DFT results

Crystal  Symmetry  Case  Functional  Volume [Å³ per atom]  measured
tetragonal CsLuO2  #122  -  r2SCANh  23  -
monoclinic Hg5Cl4  #12  -  r2SCAN+rVV10  27  -
Heusler ScPd2In  -  -  rev-vdW-DF2  18  -
K2ClI  P4/mmm  -  DFT (PBE)  40  -
hexagonal CsCdP  #194  -  r2SCAN+rVV10  32  -
cubic Li2PdSb  #216  -  r2SCAN meta-GGA  16  -
antimonselite (antimony triselenide)  -  -  r2SCAN+rVV10  28  volume = 27.09 Å³/atom (diffraction)
tetragonal cupric oxide  #131  +0.8% biaxial strain in the (001) plane  PET-MAD-S 1.6 (machine-learned potential)  11  unstrained CuO (C2/c): volume = 10.13 Å³/atom (diffraction)